Computed values

beta-trilithium antimonide, [111] axis strained by -2.25%, remaining dimensions unchanged
functional: HSE06@PBE
computed bandgap: 1.1 eV
measured: unstrained Li3Sb (β, Fm-3m): band gap 1.25 eV

monoclinic Li14 O13 Si3 (space group C2)
functional: r2SCAN
computed bandgap: 5.5 eV

L12 VPt₃
functional: r2SCAN+rVV10
computed bandgap: 0.0 eV

orthorhombic aluminum orthotantalate (space group Cmmm)
functional: HSE06
computed bandgap: 3.5 eV

B1 magnesium monosulfide, at a pressure of 10 GPa
functional: PBEsol
computed bandgap: 2.9 eV

hexagonal B1 Ca1 Ir1 (space group P6̄m2)
functional: r2SCAN
computed bandgap: 0.0 eV

triclinic Bi1 Cu1 O8 W2 (space group P1̄)
functional: HSE06
computed bandgap: 2.6 eV
measured: smallest direct gap 1.95 eV (triclinic, powder, UV-vis absorption)

ZrCl4 (space group I41/amd)
functional: r2SCAN+D4
computed bandgap: 3.0 eV

monoclinic Cs4 Se5 Te1 (space group Cm)
functional: revPBE
computed bandgap: 0.8 eV

orthorhombic Bi2 Cs2 Pd1 (space group Cmcm)
functional: r2SCAN
computed bandgap: 0.8 eV

zinc-blende indium monophosphide (space group F4̄3m)
functional: SCAN
computed bandgap: 1.0 eV
measured: band gap 1.35 eV (sphalerite, at Γ)

orthorhombic Ag1 Na2 Sb1 (space group Cmcm)
functional: HSE06
computed bandgap: 1.1 eV

half-Heusler LiMgP
functional: HSE06
computed bandgap: 2.2 eV
measured: band gap 2.3 eV (cubic MgAgAs type (C1b, half-Heusler), powder, 300 K, UV-Vis diffuse reflectance)

trigonal Al1 B2 N2 P1 (space group P3m1), -0.75% (0001) biaxial strain
functional: PBE0
computed bandgap: 1.4 eV

cubic Ga1 Nb6 Sn1 (space group Pm3̄)
functional: PBEsol
computed bandgap: 0.0 eV

orthorhombic Co1 Fe1 Hf1 Ni1 (space group Pmm2)
functional: PBEsol
computed bandgap: 0.0 eV

orthorhombic Au1 Bi1 Cs2 (space group Pmma)
functional: HSE06
computed bandgap: 0.5 eV

rock-salt lithium chloride (space group Fm3̄m)
functional: PBEsol
computed bandgap: 6.3 eV
measured: band gap 9.4 eV (NaCl structure)

monoclinic Ni3 Pt1 Si4 (space group Pm), at a pressure of 2.5 GPa
functional: LDA
computed bandgap: 0.0 eV

rhombohedral B4 Rh1 Ru2 (space group R3̄m)
functional: r2SCAN
computed bandgap: 0.0 eV

trigonal Bi1 Si1 Te3 (space group P3̄1m)
functional: HSE06
computed bandgap: 1.2 eV
measured: Bi1 Si1 Te3 (R-3): band gap 0.25 eV (infrared absorption edge)

Pd6Tl2B (space group Fm-3m)
functional: r2SCAN
computed bandgap: 0.0 eV

Mg2HfO4 (space group Imma)
functional: r2SCAN+U
computed bandgap: 4.9 eV

cubic Al1 In3 N4 (space group P4̄3m)
functional: PBEsol
computed bandgap: 0.5 eV

rock-salt BaS (space group Fm-3m)
functional: GW (G₀W₀@PBEsol)
computed bandgap: 3.3 eV
measured: band gap 3.81 eV (NaCl type, single crystal, 2 K, indirect, X conduction band to Γ valence band)

LuCu (space group Pm-3m)
functional: r2SCAN
computed bandgap: 0.0 eV

rhombohedral lutetium oxide fluoride (space group R3̄m)
functional: optB86b-vdW
computed bandgap: 4.6 eV

monoclinic Al1 Ba1 Ge1 H1 (space group Cc)
functional: HSE06
computed bandgap: 0.9 eV

monoclinic Bi2 C4 Na1 (space group P2₁/m)
functional: r2SCAN+rVV10
computed bandgap: 0.0 eV

RbF3 (space group R-3m)
functional: HSE06
computed bandgap: 4.4 eV

orthorhombic K2 O3 Sn2 (space group Pmmn)
functional: r2SCAN
computed bandgap: 1.5 eV

MgO (space group Fm-3m), -1% biaxial strain in the (111) plane
functional: PBE+D3(BJ)
computed bandgap: 4.9 eV
measured: unstrained MgO (rock-salt, Fm-3m): band gap 7.8 eV (approximate)